DFT results

| Compound | Symmetry | Case | lab value | Functional | Remark | Result |
|---|---|---|---|---|---|---|
| wurtzite-derived ZnSiN₂ | - | V_N defect, Wyckoff site 4a, x = 0.11, y = 0.15, z = 0.41 | - | hybrid DFT (HSE06) | further charges may be stable | zero-phonon transition energy for hole capture by the q = 0 defect 3.65 eV; reorganization energy for hole capture by the q = 0 defect 0.84 eV; average phonon energy for hole capture in charge state 0 62 meV; lower limit of the Huang-Rhys parameter for hole capture at q = 0 13.7; classical NMP hole-capture barrier (initial charge state 0) 2.34 eV; PL peak position for radiative hole capture by the 0 charge state 2.81 eV |
| MgGeTeO6 | P-31c | Te vacancy | - | DD-RSH-CAM | further charges may be stable | charge-state transition level (3+/0) referenced to the VBM 3.15 eV; charge-state transition level (3+/0) under the CBM 3.44 eV; acceptor ionization energy (0/1−) 4.09 eV; charge-state transition level (0/1−) under the CBM 2.50 eV; charge-state transition level (1−/2−) referenced to the VBM 4.67 eV; charge-state transition level (1−/2−) under the CBM 1.91 eV |
| Nd₇S₆Cl₉ | P2/c | - | - | r2SCAN+rVV10 | - | number of electrons in occupied 5d states per Nd atom 1.7; number of electrons in occupied 3p states per S atom 4.7; centroid of the occupied S 3p PDOS (E_VBM = 0) -1.68 eV; number of electrons in occupied 3p states per Cl atom 5.4; centroid of the occupied Cl 3p PDOS (E_VBM = 0) -3.40 eV |
| Ti₇ZrN₈ | Fm3̄m | - | - | DFT (r2SCAN) | - | vibrational Helmholtz free energy at 50 K 71 meV atom⁻¹; vibrational Helmholtz free energy at 100 K 70 meV atom⁻¹; vibrational Helmholtz free energy at 200 K 64 meV atom⁻¹; vibrational Helmholtz free energy at 298 K 51 meV atom⁻¹; vibrational Helmholtz free energy at 600 K -25 meV atom⁻¹; vibrational Helmholtz free energy at 1000 K -180 meV atom⁻¹ |
| ZrUSe₄ | C2/m | - | - | r2SCAN+rVV10 | - | average Bader volume per U atom 20.4 Å3; average Bader volume per Zr atom 13.7 Å3; average Bader volume per Se atom 34.2 Å3 |
| CuK₂As | Cmcm | - | - | r2SCAN and r2SCAN+rVV10 | - | high-frequency dielectric constant ε_∞ 5.98; ionic dielectric constant ε_ion 4.09; refractive index 2.45; birefringence δ 0.542; electronic zero-frequency reflectivity R(0) 0.176; electronic polarizability volume 16.1 Å³ per formula unit |
| Ta₇Ni | P4/mmm | - | - | r2SCAN+rVV10 | - | cell volume per atom 17 A^3/atom |
| Al₁₇Lu₄Gd₈Si₃O₄₅N₃ | P1 | - | - | r2SCAN+U ΔSCF, scaled to measurement | - | estimated energy of the first Ce³⁺ 4f–5d absorption band 1.90 eV |
| Ga₂SSe₂ | Imm2 | +1% (001) biaxial strain | - | DFT (PBEsol) | - | calculated electronic band gap 1.2 eV |
| AgRbSO₄ | P31c | - | - | hybrid DFT (HSE06) | - | calculated electronic band gap 4.5 eV |
| Cd₄P₂I₃ | Pbca | - | volume 28.83 Å³/atom (diffraction) | DFT (PBEsol) | - | cell volume per atom 28 A^3/atom |
| AlPtLa₄ | P2₁/m | - | - | DFT (r2SCAN) | - | imaginary dielectric function ε_2 (interband only) at 3 eV 8.7; imaginary dielectric function ε_2 (interband only) at 5 eV 6.6 |
| SnTl₂K₂Cl₆ | C2/m | - | - | r2SCAN+rVV10 | - | formation energy from the elements -1.6 eV per atom |
| AlAuTi | F4̄3m | - | - | DFT (PBEsol) | - | minimum optical phonon frequency ω_min at the Γ point (imaginary modes negative) 227.8 1/cm; linear birefringence (e-ray index minus o-ray index) 0.000 |
| Cu₂RhSr₂ | Immm | - | - | DFT (r2SCAN) | - | R(450 nm) 49 %; R(550 nm) 54 %; R(633 nm) 55 %; R(650 nm) 56 % |
| VNb₂WC₄ | Pmm2 | - | - | r2SCAN-L | doubtful: it includes the strain energy of another functional's geometry | formation energy from the elements -0.2 eV per atom |
| Cr₂CaP₂ | I4/mmm | - | - | DFT (r2SCAN) | - | unscreened plasma energy of the conduction electrons 3.36 eV; minimum unscreened ħω_p over polarizations 1.96 eV; lowest volume plasmon energy E_p 18.08 eV; α_s (opaque sample) 55 %; visible light transmission (VLT) through a 10 nm film 36 %; bandwidth of hyperbolic dispersion 0.00 eV |
| Al₂Pt₄HfSc | P6̄m2 | - | - | DFT (r2SCAN) | - | Drude plasma energy ħΩ_p 4.51 eV; RMS Fermi velocity 4.94 ×10⁵ m/s; product of resistivity and mean free path 13.6 ×10⁻¹⁶ Ω m²; ω_p,min 3.08 eV; largest principal plasma frequency 5.08 eV; product of resistivity and electron mean free path along the most favourable axis 10.8 ×10⁻¹⁶ Ω m² |
| Mn₄VTa₅ | P4/mmm | - | - | DFT (r2SCAN) | - | 5d-projected local density of states at the Fermi level per eV per tantalum atom 0.22; 3d-projected local density of states at the Fermi level per eV per vanadium atom 1.06; 3d-projected local density of states at the Fermi level per eV per manganese atom 0.30 |
| GaCrTaC | P6₃mc | - | - | DFT (r2SCAN) | - | density of states at the Fermi energy including spin-orbit interaction 0.33 per eV per atom |
| InAuZr₂ | Pmmm | - | - | DFT (r2SCAN) | - | 4d-projected local density of states at the Fermi level per eV per zirconium atom 0.79; 5d-projected local density of states at the Fermi level per eV per gold atom 0.12; 5s-projected local density of states at the Fermi level per eV per indium atom 0.020; 5p-projected local density of states at the Fermi level per eV per indium atom 0.22 |
| Rb2PbAs2O7 | C2/c | - | - | DFT (r2SCAN) | - | formation energy from the elements -1.7 eV per atom |
| NbSb₂ (001)/hexagonal GaN (112̄0) | - | - | - | r2SCAN+rVV10 with HSE06 band edges | this method failed a lab check: a barrier's change between two metals on one substrate | Schottky barrier Φ_n 0.98 eV; Schottky barrier Φ_p 2.22 eV |
| Zn₂SeTe | R3m | neutral V_Te defect (site 1 of 4), 48 atoms per supercell, pure elements as reference | - | DFT (r2SCAN) | - | formation enthalpy 3.4 eV |
| KBH₄ | R3̄m | - | KBH4 (P42/nmc): volume 12.01 Å³/atom (diffraction) | DFT (r2SCAN) | - | cell volume per atom 12 A^3/atom |
| AlLa2Y | I-4m2 | - | - | r2SCAN+SOC | - | cell volume per atom 30 A^3/atom |
| C₁₂H₁₁ClO₄S | P1̄ | - | - | r2SCAN+rVV10 | - | Cl quadrupolar coupling constant C_Q (absolute value) 68.5 MHz; max. NQR freq. (Cl) 34.3 MHz |
| HfTe₂ | P6₃/mmc | - | - | PET-OMat-S (machine-learned potential) | doubtful: it includes the strain energy of another functional's geometry | formation energy from the elements -0.7 eV per atom |
| Sn-doped MoSi₂(001)/Si(110) interface (Sn on Si site) | - | 2D concentration of 1.59×10¹⁴ atoms per cm² | - | hybrid DFT (HSE06) | the contact is strongly strained; an idealized interface; the same calculation in r2SCAN failed its lab check | ΔE_seg (bulk Si → interface) -0.59 eV; bulk-to-interface segregation energy ΔE_seg (MoSi₂ bulk reference) -1.85 eV; relative solute energy in bulk MoSi₂ (solute in bulk Si taken as zero) 1.25 eV |
| AgCuNi₂N | P4/mmm | - | - | DFT (r2SCAN) | - | unscreened plasma energy of the conduction electrons 3.31 eV; minimum unscreened ħω_p over polarizations 2.31 eV; lowest volume plasmon energy E_p 11.03 eV; α_s (opaque sample) 51 %; visible light transmission (VLT) through a 10 nm film 30 %; bandwidth of hyperbolic dispersion 0.00 eV |
| RhNiKF₅ | Imma | - | - | r2SCAN+U | - | Rh magnetic moment 0.28 μ_B |
| Os₂TbSi₂ | I4/mmm | - | - | DFT (r2SCAN) | - | R(450 nm) 37 %; R(550 nm) 37 %; R(633 nm) 41 %; R(650 nm) 44 % |